MgCa$_2$N$_2$ [C2/m], on the lattice of Ca2MnN2 by PBEsol → lowest optical phonon at the zone centre (negative if imaginary) 148.9 cm⁻¹
Ga$_2$Pd$_2$Sr [P4/nmm] by r2SCAN → width of hyperbolic range 0.00 eV, mean interband ε2 from 800 to 2500 nm 44
CoZr$_2$Si$_2$ [C2/m], +0.8% uniaxial strain along [010] by PET-MAD-S 1.6 (machine-learned potential) → lowest optical phonon at the zone centre (negative if imaginary) 119.3 cm⁻¹
GeIrTe [P2$_1$/c], valence-band holes by r²SCAN + spin-orbit coupling (remark: The undoped crystal's own electrons and holes change the coefficient by 10 μV/K or more up to 10¹⁸ per cm³ at 900 K, and the second set's often at heavier doping and lower temperature too. Those values hang on the gap, and on giving electrons and holes the same relaxation time. r2SCAN usually makes a gap too narrow. HSE06 gives these bands a gap of 1.32 eV) → Seebeck coefficient at 300 K (doping 1e+18 per cm³) 505 μV/K, Seebeck coefficient at 300 K (doping 1e+19 per cm³) 313 μV/K, Seebeck coefficient at 300 K (doping 1e+20 per cm³) 154 μV/K, Seebeck coefficient at 300 K (doping 1e+21 per cm³) 58 μV/K
AgLaBaS$_3$ [Cmcm] by HSE06 → volume 26.4 Å³ per atom
baddeleyite (zirconium(IV) oxide), complex formed by a strontium-on-zirconium substitution and a hydrogen interstitial defect by HSE06 → metastable transition level above valence band (0/-1) 0.91 eV, metastable transition level below conduction band (0/-1) 4.30 eV, metastable transition level above valence band (-2/-3) 3.52 eV, metastable transition level below conduction band (-2/-3) 1.69 eV
Pnma MoGe$_2$ (001)/P2$_1$/m Zn$_3$Mo$_2$O$_9$ (001) contact by r²SCAN+rVV10 with HSE06 band edges (remark: this method failed a lab check: a barrier's change between two metals on one substrate) → electron barrier 1.26 eV, hole barrier 3.14 eV
AlGaBeSe$_4$ [I$\bar{4}$] by r2SCAN → electrons per atom (filled shells, Ga 4s) 1.0, band centre from the valence band top (filled shells, Ga 4s) -6.77 eV, electrons per atom (filled shells, Ga 4p) 1.7, electrons per atom (filled shells, Al 3p) 1.6, electrons per atom (filled shells, Se 4p) 4.5, band centre from the valence band top (filled shells, Se 4p) -2.33 eV
Y3Ni2PdIn3 [P-62m] by r2SCAN → bulk modulus 94 GPa
chromium titanium aluminium carbide [P6$_3$/mmc] by r2SCAN → states at the Fermi level per eV per atom of its element (Ti 3d) 0.26, states at the Fermi level per eV per atom of its element (Cr 3d) 0.73, states at the Fermi level per eV per atom of its element (Al 3p) 0.15, states at the Fermi level per eV per atom of its element (C 2p) 0.14
CdCaBaPAs [Cmc2$_1$] by MS0 → volume 27.9 Å³ per atom
9R-BaRuO3 [R-3m] by r2SCAN (remark: has imaginary modes) → most imaginary phonon frequency -185 cm-1
CdCu$_2$GeTe$_2$Se$_2$ [C2] by r²SCAN+rVV10 → field gradient Vzz (Cu) -1.20 ×10²¹ V/m², field gradient's asymmetry (Cu) 0.35, quadrupole coupling size (Cu) 6.38 MHz, highest NQR line (Cu) 3.25 MHz, field gradient Vzz (Cd) 2.82 ×10²¹ V/m², field gradient's asymmetry (Cd) 0.08
La$_4$NSeS$_2$ [P2/m] by r2SCAN → absorption of a small sphere in water (400 to 700 nm) 21 μm²/μm³, absorption of a small sphere in water (700 to 1350 nm) 19 μm²/μm³
ahlfeldite (NiSeO$_3$·2H$_2$O), at 300 K by r²SCAN+U → median free path (heat carriers) 25 nm, median speed (heat carriers) 2.6 km/s, median lifetime (heat carriers) 6.8 ps
Nb$_5$Te$_4$ [I4/m] by r2SCAN → volume 22.1 Å³ per atom; vs measured: volume = 21.63 Å³/atom (diffraction)
Zn$_3$Pt$_2$Ti [C2/m] by r2SCAN → bulk modulus 166 GPa
Sc3C2 [P-3m1] by PET-MAD-S 1.6 (machine-learned potential) (remark: doubtful: it relaxed to a cell whose proportions differ from the given one's by over 8%) → lowest optical phonon at the zone centre (negative if imaginary) 151.4 cm⁻¹
Rb$_5$Cs$_2$O$_2$Br$_3$ [I4/mmm] by r2SCAN → magnetic moment 0.00 μB per atom
Zr2AuZn3 [Fmmm] by r2SCAN → mean Bader charge (Zr) 1.43 e, mean Bader charge (Au) -1.52 e, mean Bader charge (Zn) -0.45 e
copper aluminium ditelluride [I$\bar{4}$2d] by vdW-DF2 → lattice constant a 6.282 Å, lattice constant c 12.388 Å; vs measured: a = 5.976, c = 11.8 Å (chalcopyrite, 298 K)
Cu2CdO4 [I41/amd] by r2SCAN → field gradient Vzz (O) -9.02 ×10²¹ V/m², field gradient's asymmetry (O) 0.03, quadrupole coupling size (O) 5.58 MHz, highest NQR line (O) 1.67 MHz
Al$_2$IrCoBe$_8$ [P$\bar{4}$m2], 1 + 1 superlattice by mBJ → onset of strong absorption (10 per μm) 1.159 eV, reflectance at 589 nm 48.18 %, refractive index at 589 nm 4.500, extinction coefficient at 589 nm 2.118, refractive index at 193 nm 1.835, extinction coefficient at 193 nm 2.638
InAgTlCl₆ [C2, monoclinic] by r²SCAN+rVV10 → electrons per atom (filled shells, Tl 6s) 1.9, band centre from the valence band top (filled shells, Tl 6s) -2.96 eV, electrons per atom (filled shells, Tl 6p) 0.7, electrons per atom (filled shells, Ag 4d) 9.5, band centre from the valence band top (filled shells, Ag 4d) -3.15 eV, electrons per atom (filled shells, In 5s) 0.8